Calculated properties

1. Ca2Pd3O8 in #12: HSE06 calculated energy gap 2.85 eV
2. tantalum hemicarbide (Ta2C) in #62: r²SCAN mean atomic volume 13.8 A^3/atom [measured: Ta2C (P-3m1): volume 13.77 Å³/atom (293 K, diffraction)]
3. Ti5PtZn2 in #139: r²SCAN ⟨V_Bader⟩(Ti) 12.4 Å^3, ⟨V_Bader⟩(Pt) 27.6 Å^3, ⟨V_Bader⟩(Zn) 18.2 Å^3
4. Ta(110)/LuPO4(110): r²SCAN+rVV10 (remark: this method failed a lab check: work of separation) ideal work of separation (W_sep) 1.49 J m⁻²
5. In5AsP4 in #36: HSE06 calculated Eg^dir 1.27 eV
6. NaCl-type barium telluride, Te-site I (I_Te): r²SCAN+rVV10 with HSE06 band edges (0/+1) CTL above the VBM 2.26 eV, donor ionization energy (0/+1) 0.04 eV
7. MnVO4 in #74: r²SCAN+U rms displacement of Mn along the a axis at 298 K 0.055 Å, RMS atomic displacement (Mn, b axis, 298 K) 0.057 Å, root mean square atomic displacement (Mn, ∥ c, 298 K) 0.091 Å, rms displacement of V along the a axis at 298 K 0.064 Å, RMS atomic displacement (V, b axis, 298 K) 0.059 Å, root mean square atomic displacement (V, ∥ c, 298 K) 0.066 Å
8. NaScO2(0001) with a hexagonal MoS2(0001) overlayer: r²SCAN+rVV10 with HSE06 band edges Ev(film) - Ev(substrate) -0.38 eV, Ec(film) - Ec(substrate) -4.72 eV
9. La2CuFeO6 in #14: r²SCAN+U mean atomic volume 11.9 A^3/atom
10. SrCa3O4 in #221, Ca-site La (La_Ca), under the most favorable growth conditions for the defect: r²SCAN with HSE06 band edges (remark: further charges may be stable) defect formation energy E^f for a mid-gap Fermi level -1.23 eV
11. Y2InBi in #63: r²SCAN+rVV10 small-sphere absorption in water over the 400–700 nm range 15 μm²/μm³, small-sphere absorption in water over the 700–1350 nm range 5.5 μm²/μm³
12. CsFe2P5O16 in #7: HSE06 max. abs. magnetic moment per Fe atom (within atomic spheres) 4.09 Bohr magnetons
13. Ni6GaGe in #225: r²SCAN volume scaling exponent of the magnetic moment 1.43, B 209 GPa
14. Sr2HgSn in #225: r²SCAN+rVV10 calculated Eg^dir 0.41 eV, calculated Eg (with SOC) 0.00 eV
15. Zr2TiAuN in #123: r²SCAN magnitude of e²qQ/h at the Ti site 52.2 MHz, maximum titanium nuclear quadrupole resonance (NQR) frequency 11.2 MHz, Vzz(N) -0.88 ×10²¹ V/m², η of the EFG at N 0.00, magnitude of e²qQ/h at the N site 0.436 MHz, maximum nitrogen nuclear quadrupole resonance (NQR) frequency 0.327 MHz
16. Tb2MgGe2 in P4/mbm, electrons: HSE06 300 K Seebeck coefficient when doped to 1e+18 carriers per cubic centimeter 2 μV K⁻¹, 300 K Seebeck coefficient when doped to 1e+19 carriers per cubic centimeter 2 μV K⁻¹, 300 K Seebeck coefficient when doped to 1e+20 carriers per cubic centimeter 2 μV K⁻¹, 300 K Seebeck coefficient when doped to 1e+21 carriers per cubic centimeter 2 μV K⁻¹
17. CsMg4P3 in #123: r²SCAN+rVV10 electron effective mass m* 0.37 mₑ
18. PuAu2Si2 in #139: r²SCAN Drude plasma frequency 3.49 eV, RMS Fermi velocity 3.68 ×10⁵ m/s, bulk resistivity × electron mean free path 17.6 ×10⁻¹⁶ Ω m², lowest Drude plasma frequency 2.65 eV, ħω_p (max) 3.84 eV, ρλ product along the best axis 15.6 ×10⁻¹⁶ Ω m²
19. zinc-blende GeSi: r²SCAN heat of formation 0.01 eV atom⁻¹
20. CaTi2O4(001)/BP(100): r²SCAN+rVV10 smallest cross-interface atomic separation 2.77 Å
21. Bi3As in #160: r²SCAN+rVV10 ρλ along the worst axis 130 ×10⁻¹⁶ Ω m²
22. B2NP in #115: AFQMC atomization energy per atom 5.527 eV atom⁻¹
23. BeGeN2 in #115, carriers: holes: PBEsol, with HSE06's band energies full-matrix-element hole mobility along the axis where it is largest 190 cm² V⁻¹ s⁻¹, μp in the basal plane of a uniaxial (tetragonal, trigonal or hexagonal) crystal 140 cm² V⁻¹ s⁻¹, c-axis hole mobility (tetragonal, trigonal or hexagonal crystal) 190 cm² V⁻¹ s⁻¹, p-type weighted mobility μp(md*/m0)^(3/2) 130 cm² V⁻¹ s⁻¹, hole momentum relaxation time 75 fs, p-type Seebeck coefficient magnitude predicted by that model for 10¹⁸ carriers/cm³ 460 μV K⁻¹
24. calcium hydride iodide (CaHI) in #129, at T = 600 K: r²SCAN+rVV10 3rd-order/2nd-order force ratio in percent for thermal displacements with classical statistics 28, four-phonon scattering as a percentage of all scattering of heat-carrying phonons 12, coherences' conductivity κC as a percentage of total lattice thermal conductivity 7
25. hafnium lead carbide MAX phase: r²SCAN+rVV10 ρ_calc 13.48 g cm⁻³, formation energy with respect to competing phases -39 meV atom⁻¹, atomization energy per atom 6.80 eV atom⁻¹, total DOS at the Fermi energy 0.37 per eV per atom
26. lanthanum(III) selenide (La2Se3) in #62: r²SCAN+rVV10 square root of the per-axis mean-square displacement (MSD) of La at 0 K 0.036 Å, square root of the per-axis mean-square displacement (MSD) of Se at 0 K 0.043 Å
27. CrMn2Pt9 in #123: r²SCAN net magnetization 0.00 μ_B/atom
28. Cu2CdSiTeS3 in #8: r²SCAN κ_lat along the a axis at 300 K from the phonon Boltzmann equation in r2SCAN 3.83 W/(m K), r2SCAN lattice thermal conductivity κL in the b direction at 300 K from the phonon Boltzmann equation 3.37 W/(m K), r2SCAN BTE lattice thermal conductivity along c at 300 K 3.38 W/(m K), phonon MFP at 50% of cumulative κL at 300 K from the Boltzmann transport equation with r2SCAN 147.0 nm, isotopically pure average lattice thermal conductivity at 300 K (r2SCAN, BTE) 3.47 W/(m K), Γ_4ph/Γ_total of heat-carrying phonons at 300 K (r2SCAN, BTE) 14.1 %
29. Ra2LaSbO6 in Fm-3m: r²SCAN conduction-band density-of-states effective mass 0.39 mₑ, effective density of states in the conduction band at 300 K 6e+18 cm^-3, energy distance from the lowest conduction band to the next 0.82 eV, hole effective mass mh* 3.1 mₑ, valence band DOS mass 12 mₑ, VB effective density of states at 300 K 1.1e+21 cm^-3
30. dehydroxylated pyrophyllite (Al2Si4O11): HSE06 calculated energy gap 6.12 eV
31. MoNbAl6 in #65: r²SCAN density of electronic states g(E) within roughly 0.2 eV on either side of the Fermi level 0.363 states/eV per atom
32. La2OTe2 in #72: r²SCAN+SOC (remark: The undoped crystal's own electrons and holes change the coefficient by 10 μV/K or more up to 10¹⁸ per cm³ at 600 K and up to 10¹⁹ at 900 K, and the second set's often at heavier doping and lower temperature too. Those values, of which some even have their sign reversed, hang on the gap, and on giving electrons and holes the same relaxation time. r2SCAN usually makes a gap too narrow. HSE06 gives these bands a gap of 0.59 eV) intrinsic σ/τ along the a axis at 300 K 0.00046 ×10¹⁸ per Ω m s, intrinsic σ/τ along the a axis at 600 K 0.047 ×10¹⁸ per Ω m s, intrinsic σ/τ along the a axis at 900 K 0.28 ×10¹⁸ per Ω m s, relaxation-time-normalized electrical conductivity of the undoped crystal parallel to the b axis at 300 K 0.00050 ×10¹⁸ per Ω m s, relaxation-time-normalized electrical conductivity of the undoped crystal parallel to the b axis at 600 K 0.056 ×10¹⁸ per Ω m s, relaxation-time-normalized electrical conductivity of the undoped crystal parallel to the b axis at 900 K 0.36 ×10¹⁸ per Ω m s